Within r2SCAN meta-GGA, FeRh3 [I4/mmm] is found to have a volume of 13.5 Å³/atom.

Within r2SCAN meta-GGA, TiZrAs [Pnma] is found to have a volume of 17.7 Å³/atom.

As measured, SrSnO3 (Pnma) has a volume of 13.13 Å³/atom (diffraction). Within r2SCAN+rVV10, SrSnO3 [R-3] is found to have a volume of 14.6 Å³/atom.

CaAg2Cs2Br6 [C2/m] was studied in r2SCAN+rVV10, where its volume equals 35.0 Å³/atom.

In the lab, Mo5TeO16 (P21/c) shows a volume of 13.43 Å³/atom (diffraction). orthorhombic Mo5TeO16 was studied in r2SCAN meta-GGA, where its volume equals 13.6 Å³/atom.

NiGe2 [I4/mcm] was studied in r2SCAN meta-GGA, where its volume equals 14.3 Å³/atom.

Within r2SCAN meta-GGA, SnAu6Pd12 [R-3] is found to have a volume of 15.9 Å³/atom.

HoAsO [Imm2] was studied in r2SCAN meta-GGA, where its volume equals 18.1 Å³/atom.

Within r2SCAN+rVV10, C18H16F4N2 [P-1] is found to have a volume of 9.4 Å³/atom.

Within r2SCAN meta-GGA, Ni3Lu2Si [P6_3/mmc] is found to have a volume of 14.6 Å³/atom.

MnRh2Cu [P4/mmm] was studied in r2SCAN meta-GGA, where its volume equals 13.2 Å³/atom.

When RuC4O4 (P21/c) is measured, the volume is 15.91 Å³/atom (diffraction). RuC4O4 [Ibam] was studied in r2SCAN+rVV10+SOC, where its volume equals 15.0 Å³/atom.

Within r2SCAN meta-GGA, Cm3P2S [Immm] is found to have a volume of 23.6 Å³/atom.

Within r2SCAN+rVV10, GdFrTe4 [P4/nbm] is found to have a volume of 37.9 Å³/atom.

Within r2SCAN meta-GGA, Al2BN3 [P2_1] (ISPIN = 1) is found to have a volume of 9.6 Å³/atom.

Within r2SCAN meta-GGA, Pt2CaSi2 [I4/mmm] is found to have a volume of 17.4 Å³/atom.